Calculations on tetragonal NbTi3CN3 [P4mm, no. 99] (lattice parameters set to Ti3HfCN3 values) with PBEsol yield a density of states within about 0.2 eV of the Fermi level of 0.397 states/eV per atom.
In the lab, TaYO4 (P2/c) shows a volume of 12.21 Å³/atom (diffraction). Calculations on M'-TaYO4 with PET-OMAD-S (machine-learned potential) yield a volume of 12.1 Å³/atom.
With r2SCAN, we obtain for NbVB4 [P6/mmm] a resistivity at 300 K of a square wire 8 nm wide in r2SCAN of 18.5 μΩ cm.
In experiments on AlLiSe2 (Pna21), the band gap is 3.6 eV (powder, optical band gap). Calculations on orthorhombic AlLiSe2 [Pna2_1, no. 33] with HSE06 yield a calculated least direct gap of 4.22 eV.
With rev-vdW-DF2, we obtain for a sheet of rhombohedral TiNiCl6 [R3, no. 146] (1 monolayer) a cleavage energy of 0.22 J/m2.
With r²SCAN+rVV10, we obtain for tetragonal TiAg2Cs2S4 [P4_2/mcm, no. 132] an energy of formation of -1.20 eV/atom.
Calculations on rhombohedral Hf2NCl2 [R-3m, no. 166] with r2SCAN yield a mean plasma frequency within the layers in r2SCAN of 5.54 eV.
With r²SCAN+rVV10, we obtain for tetragonal Pb2CsBr5 [I4/mcm, no. 140] a volume of 33.5 Å³/atom.